Calculated properties

At the r2SCAN+rVV10 level, monoclinic Sr2PbSnSe4 [#10] shows an electron band mass of 0.26 m₀.
According to Hartree-Fock, rhombohedral ZnGa4As4S [#160] has a calculated lowest direct bandgap of 7.572 eV.
According to GGA-PBEsol, Si_Ni (site 2 of 2) in alpha-NiMoO4 (1 in 4) has a cell spin magnetic moment of 4 Bohr magnetons and a largest local spin magnetic moment μ_spin of 1.253 Bohr magnetons.
According to r²SCAN, monoclinic Ti6Pt5Cu [#12] has a Ti 3d PDOS at E_F (states/eV/Ti atom) of 0.91, a Pt 5d PDOS at E_F (states/eV/Pt atom) of 0.24 and a Cu 3d PDOS at E_F (states/eV/Cu atom) of 0.21.
According to r2SCAN+rVV10, cubic Laves phase GdAl2 has a μ_spin(Gd) of 7.34 Bohr magnetons.
According to r2SCAN + SOC, tetragonal Zr3Pd4Bi4 [#121] has a VB spin splitting of 40 meV, a k-linear spin-splitting coefficient of the valence band of 0.56 eV Å, a conduction-band spin splitting of 12 meV and a conduction-band spin-splitting constant α of 0.39 eV Å.
According to r2SCAN+rVV10 with HSE06 band edges, Co_Mg in monoclinic ordered Mg0.5Cd0.5Te [#8] (site 2a at 0.25 0 0.75) has an emission FWHM at 300 K for hole capture in charge state -1 of 0.24 eV.
According to r2SCAN + SOC, orthorhombic CaTiN2 [#59] (remark: The undoped crystal's own electrons and holes change the coefficient by 10 μV/K or more up to 10¹⁸ per cm³ at 900 K, and the second set's often at heavier doping and lower temperature too. Those values hang on the gap, and on giving electrons and holes the same relaxation time. r2SCAN usually makes a gap too narrow. HSE06 gives these bands a gap of 1.84 eV) has an intrinsic S at T = 600 K (DOS scattering model) of -409 uV/K and an intrinsic S at T = 900 K (DOS scattering model) of -400 uV/K.
At the HSE06 + SOC level, the InGaSb (In content 12.5%)–AlGaSb (Al content 43.75%) heterointerface, coherently strained to (001)-oriented GaSb shows a ΔE_c (Al0.4375Ga0.5625Sb relative to In0.125Ga0.875Sb) of 0.429 eV, a ΔE_v (In0.125Ga0.875Sb relative to Al0.4375Ga0.5625Sb) of 0.238 eV, a calculated bandgap of In0.125Ga0.875Sb of 0.453 eV and a calculated bandgap of Al0.4375Ga0.5625Sb of 1.120 eV.
According to r²SCAN, tetragonal Gd2Ag [#139] has an unscreened Drude ħω_p of 3.64 eV, a lowest of the three principal unscreened plasma energies of 2.64 eV, an energy of the lowest-lying plasmon of 11.85 eV, a solar absorptance of an opaque sample of 45 %, a T_vis of a 10 nm film of 27 % and a spectral width of the indefinite-permittivity range of 0.00 eV.
According to r2SCAN+rVV10, non-crystalline Ta0.62Zr0.27Si0.06Ba0.05O2.26 (remark: a learned potential made the glass; this method failed its lab check; its conductivities tend to be low) has a harmonic (Allen-Feldman) thermal conductivity at 600 K of 0.803 W/m-K.
At the r²SCAN level, rhombohedral Ho2Fe17C3 [#166] shows a bare plasma frequency ω_pl of 2.16 eV, a root mean square (RMS) electron velocity on the Fermi surface of 2.02 ×10⁵ m/s, a ρ_0λ product of 24.3 ×10⁻¹⁶ Ω m², a minimum unscreened plasma frequency of 2.06 eV, a highest plasma frequency ω_p in any direction of 2.34 eV and a resistivity scaling figure of merit ρλ for the best axis of 22.2 ×10⁻¹⁶ Ω m².
At the r2SCAN+rVV10 level, triclinic Sc4Se5 [#2] shows an atomic volume of 21.9 Å^3/atom.
According to r2SCAN+rVV10, monoclinic Tl2(OH)Br [#11] has a minimum oxygen–hydrogen bond distance d_min of 0.97 angstrom, a minimum thallium–oxygen bond distance d_min of 2.55 angstrom and a minimum hydrogen–bromine bond distance d_min of 2.78 angstrom.
At the r²SCAN level, calcite CaCO3 shows a ν of the strongest IR band of 1411 cm⁻¹, a highest infrared intensity among the vibrational modes of 2898 km/mol, a total intensity of the IR-active modes of 3814 km/mol and a maximum polar-mode LO frequency ω_LO of 1560 cm⁻¹.
According to r²SCAN, rhombohedral InVF2 [#166] has an average spin moment per V atom including induced moments of 2.98 Bohr magnetons.
At the HISS level, the (010) surface of GaAl3P2Sb2 [Cm] (4.1 Å film) shows a calculated E_gap of 2.57 eV.
At the r2SCAN with HSE06 band edges level, Sc_Te in rhombohedral Sc6TeO12 [#148] (in the growth that favours it most) shows a defect formation energy of the 0 charge state for E_F at the valence band edge of 5.63 eV, a defect formation energy of the -2 charge state for E_F at the valence band edge of 8.29 eV and a defect formation energy of the -3 charge state for E_F at the valence band edge of 9.78 eV.
According to r²SCAN, tetragonal LaY2In [#123] has a (ρλ)_max (worst transport axis) of 51.9 ×10⁻¹⁶ Ω m².
At the r2SCAN + SOC level, Fe5NiRh2 [I4/mmm] shows a spin contribution to the magnetization of 2.11 T.
At the r2SCAN+rVV10 level, alpha-SnO [#129] shows a D_calc of 6.52 g/cm^3, a signed distance to the hull of all other phases (positive above) of 39 meV/atom, an atomisation energy per atom of 4.58 eV atom⁻¹ and a density of states at the Fermi energy of 0.02 per eV per atom. Experimentally, it has a density of 6.45 g/cm³ (tetragonal, 298 K) and a cohesive energy of 837.1 kJ/mol, or 4.338 eV per atom (atomisation enthalpy at 298 K).
According to r²SCAN, monoclinic NaZrO(PO4) [#15] has an energy above the convex hull of 17 meV/atom, an atomisation energy per atom of 5.98 eV atom⁻¹ and a D_calc of 3.65 g/cm^3.
According to r²SCAN, cubic Pr3Ni6Si2 [#229] has a bare plasma frequency ω_pl of 1.37 eV, a root mean square (RMS) electron velocity on the Fermi surface of 1.86 ×10⁵ m/s and a ρ_0λ product of 56.3 ×10⁻¹⁶ Ω m².
According to r2SCAN+rVV10, orthorhombic RbI2Br4 [#70] has an electronic density of states at the Fermi level N(E_F) of 0.48 per eV per atom.
At the MACE-MPA-0 (machine-learned potential) level, NiAs-type AlAs [#194] shows an atomic volume of 18.6 Å^3/atom. Measurements on AlAs (F-43m) find a volume of 22.67 Å³/atom (diffraction).
According to r²SCAN, Ca2Au3Sb [Pmm2] has a bare plasma frequency ω_pl of 4.98 eV, a root mean square (RMS) electron velocity on the Fermi surface of 8.02 ×10⁵ m/s, a ρ_0λ product of 17.4 ×10⁻¹⁶ Ω m², a minimum unscreened plasma frequency of 4.52 eV, a highest plasma frequency ω_p in any direction of 5.76 eV and a resistivity scaling figure of merit ρλ for the best axis of 14.4 ×10⁻¹⁶ Ω m².
At the r2SCAN + SOC level, CuPt-type In0.5Ga0.5As (remark: The undoped crystal's own electrons and holes change the coefficient by 10 μV/K or more up to 10¹⁸ per cm³ at 300 K, up to 10¹⁹ at 600 K and up to 10¹⁹ at 900 K, and the second set's often at heavier doping and lower temperature too. Those values, of which some even have their sign reversed, hang on the gap, and on giving electrons and holes the same relaxation time. r2SCAN usually makes a gap too narrow. HSE06 gives these bands a gap of 0.38 eV) shows a Seebeck tensor component S_aa at 300 K without doping of -125 uV/K, a Seebeck tensor component S_aa at 600 K without doping of -89 uV/K, a Seebeck tensor component S_aa at 900 K without doping of -77 uV/K, an intrinsic S_cc(300 K) of -173 uV/K, an intrinsic S_cc(600 K) of -112 uV/K and an intrinsic S_cc(900 K) of -74 uV/K.
At the r²SCAN level, CsNa2SbSe4 [I-42m] shows a static dielectric constant κ of 7.2.
According to r²SCAN, monoclinic Na4Sn3S8 [#15] has a band gap pressure coefficient of 112 meV/GPa, a calculated dE_g/d ln V of -3.32 eV, a calculated slope of the minimum direct gap vs. ln(V/V_0) of -2.31 eV and a bulk modulus −V(∂P/∂V) of 29.8 GPa.
At the r2SCAN+rVV10 shifted to the HSE06 gap level, monoclinic C13H11CdCl2NO5 [#4] shows a zero-frequency electronic refractive index of 1.79, a high-frequency dielectric constant of 3.22, a real part of the complex refractive index at 589 nm of 1.84, a static electronic birefringence of 0.197, a Δn at 589 nm of 0.236 and an Abbe no. of 21.
According to dielectric-dependent PBE0, a film of Sc0.6La0.4O1.5 on 1L MoS2 (remark: a learned potential made the glass; this method failed its lab check) has a calculated energy gap of the insulator of 5.620 eV.
At the r²SCAN level, monoclinic La2ScGaO6 [#14] shows an electron effective mass m_n* (density of states) of 6.6 m₀, a conduction band effective density of states N_c at 300 K of 4.3e+20 cm^-3, an energy separation to the next conduction band of 0.00 eV, a hole eff. mass of 1.6 m₀, a valence-band density-of-states effective mass of 1.5 m₀ and an effective density of states in the valence band at 300 K of 4.6e+19 cm^-3.